crystal	space group	system	functional	remark	result	lab value
Ru₂TaIn	P4/mmm	-	r²SCAN	-	states at the Fermi level 0.090 per eV per atom	-
Sr₂YTcO₆	P2₁/c	-	r²SCAN	-	electrons per atom (filled shells, Y 4d) 1.3; band centre from the valence band top (filled shells, Y 4d) -4.00 eV; electrons per atom (filled shells, Tc 4d) 4.5; band centre from the valence band top (filled shells, Tc 4d) -4.53 eV; electrons per atom (filled shells, O 2p) 5.0; band centre from the valence band top (filled shells, O 2p) -3.51 eV	-
lithium caesium sulphate	Pnma	interstitial Li (Liᵢ)	r²SCAN with HSE06 band edges	further charges may be stable; The perfect crystal gains by a distortion that a defect or a carrier set off in another calculation, so it is probably unstable at 0 K, and these numbers are for the undistorted form	zero phonon line (hole capture at charge 0) 5.65 eV; relaxation energy (hole capture at charge 0) 3.64 eV; mean phonon energy (hole capture at charge 0) 59 meV; lower bound on the Huang Rhys factor (hole capture at charge 0) 61.3; classical barrier to nonradiative capture (hole capture at charge 0) 0.28 eV; emission peak if radiative (hole capture at charge 0) 2.01 eV	-
Co₃Zn₅	Cmmm	-	r²SCAN	-	elastic constant (C44) 97.4 GPa; elastic constant (C55) 96.1 GPa; elastic constant (C66) 97.1 GPa	-
K2BaPuF8	I-4m2	-	r²SCAN+U	-	sizes of spin moments (with spin-orbit coupling, Pu) 3.45 μB; net spin moment (with spin-orbit coupling) 3.85 μB per formula unit	-
FrF₂	I4/mmm	-	r²SCAN + spin-orbit coupling	-	magnetic anisotropy constant 0.041 MJ/m³; magnetic anisotropy energy 0.0094 meV per magnetic atom	-
Ta2W2VC5	I4/mmm	-	PET-OMAD-S (machine-learned potential)	-	shear modulus (Hill average) 145.9 GPa; Young's modulus (Hill average) 378.7 GPa; elastic constant C11 511.8 GPa; elastic constant C12 290.6 GPa; elastic constant C13 163.1 GPa; elastic constant C33 559.0 GPa	-
zinc-blende mercury(II) selenide	F4̄3m	-	BEEF-vdW	-	isotropic shear modulus 11.5 GPa; isotropic Young's modulus 31.2 GPa; isotropic Poisson's ratio 0.358; elastic constant C11 44.5 GPa; elastic constant C12 32.6 GPa; elastic constant C13 32.6 GPa	shear modulus = 14.8 GPa (isotropic average of measured elastic constants), Poisson's ratio = 0.361 (isotropic average of measured elastic constants), C11 = 59.5 GPa (300 K, 10 MHz ultrasonic pulse-echo), C12 = 44 GPa (300 K)
Zn2NiV3O8	C2	-	HSE	-	sizes of the largest moments within atomic spheres (Ni) 1.69 μB; sizes of the largest moments within atomic spheres (V) 1.48 μB	-
W₃Cr	Cmmm	-	HSE	-	lowest optical phonon at the zone centre (negative if imaginary) 102.1 cm⁻¹	-
inverse spinel nickel gallium oxide (110) surface	P4₁22	terminated by a half-occupied layer of Ga, with NiGaO₄ beneath, from the bulk band edges	r²SCAN+U	-	surface electron affinity 3.78 eV	-
MgCdGe2As4	I-4	electrons	HSE06 + spin-orbit coupling	-	highest power factor over relaxation time (with a coefficient of at least 100 microvolt per K, 300 K) 1.1 ×10¹⁰ W/(m K² s)	-
NaInTe₂	I4/mcm	-	GGA-PBEsol	-	lowest optical phonon at the zone centre (negative if imaginary) 45.59 cm⁻¹	-
half-Heusler LaPdBi (210) surface	-	-	r²SCAN	-	surface energy 0.96 J/m2	-
TaPd12Al3	P4/mmm	-	r²SCAN	-	shear modulus 69.7 GPa; Young's modulus 186 GPa; Poisson ratio 0.34; density 10.9 g/cm³; hydrostatic bulk modulus 188 GPa; universal anisotropy index 1.2	-
Fr8HfZrTe8	Amm2	-	HSE	-	density 5.233 g/cm³; mean distance to the nearest neighbour 3.285 Å; lattice constant a 11.19 Å; lattice constant b 11.18 Å; lattice constant c 15.60 Å; mean distance from Hf to its 4 nearest neighbours 2.722 Å	-
InGaTe₃	Cmc2₁	-	LDA	-	lowest optical phonon at the zone centre (negative if imaginary) 23.80 cm⁻¹	-
Mn₃TiS₆	R3	-	r²SCAN	-	mean Bader basin volume (Mn) 10.4 Å³; mean Bader basin volume (Ti) 9.1 Å³; mean Bader basin volume (S) 23.8 Å³	-
K3MnO3	P21/c	-	r²SCAN+U	-	elastic constant (C44) 19.7 GPa; elastic constant (C55) 26.8 GPa; elastic constant (C66) 17.7 GPa; elastic constant (C15) 4.4 GPa; elastic constant (C25) -9.6 GPa; elastic constant (C35) 10.0 GPa	-
M'-yttrium orthotantalate	-	N atom occupying an O lattice site (N_O), 4g (0.27, 0.44, 0.99), in the defect's most favourable growth limit	r²SCAN with HSE06 band edges	further charges may be stable	formation energy with Fermi level in mid gap 1.39 eV	-
Mg₃NiPd₂	P4/mmm	-	r²SCAN	-	interband ε2 (0.5 eV) 55; interband ε2 (0.75 eV) 24; interband ε2 (1 eV) 17; interband ε2 (1.25 eV) 15; interband ε2 (1.5 eV) 14; interband ε2 (2 eV) 9.6	-
Mg₄TiN₄	P1̄	300 K	r²SCAN	-	cubic forces at classical thermal displacements percent of harmonic 14; four phonon percent of heat carrying phonons scattering 4; tunnelling percent of conductivity 5	-
U₂SeS₃	R3̄m	-	r²SCAN+rVV10	-	magnetisation 0.28 T	-
ZrMn₄Ge₆	Fmm2	-	r²SCAN	-	volume 16.0 Å³/atom	-
Cs3Ag2AuBi2	C2/m	-	r²SCAN	-	formation energy -0.40 eV/atom	-
NaLi2CrO4	I-42m	at 2.5 GPa	HSE	-	magnetic moment 0.12 μB/atom	-
Cu₂Sn	P6₃/mmc	-	PET-OMAD-S (machine-learned potential)	-	formation energy 0.13 eV/atom	-
SrPb2PuO6	C2/m	-	r²SCAN+U	-	mean Bader basin volume (Sr) 17.4 Å³; mean Bader basin volume (Pb) 24.7 Å³; mean Bader basin volume (Pu) 13.9 Å³; mean Bader basin volume (O) 15.1 Å³	-
Nb2Te	P4/nmm	-	r²SCAN	the magnetic order is undecided	magnetic moment 0.02 μB/atom	-
Mg₂CdO₂(SO₄)	P1̄	-	r²SCAN	-	hole mass (at 9° from [110]) 4.7 m_e; hole mass (at 22° from [01−1]) 14 m_e; hole mass (at 19° from [1−1−1]) 47 m_e	-
Li₆PO₅I	F4̄3m	-	rSCAN	-	electron effective mass 0.52 m_e	-
Mn₃Co₄As	I4/mmm	-	r²SCAN	-	plasma frequency 3.05 eV; rms Fermi velocity 3.29 ×10⁵ m/s; resistivity times mean free path 19.5 ×10⁻¹⁶ Ω m²; lowest plasma frequency 3.01 eV; highest plasma frequency 3.14 eV; resistivity times mean free path along best axis 19.3 ×10⁻¹⁶ Ω m²	-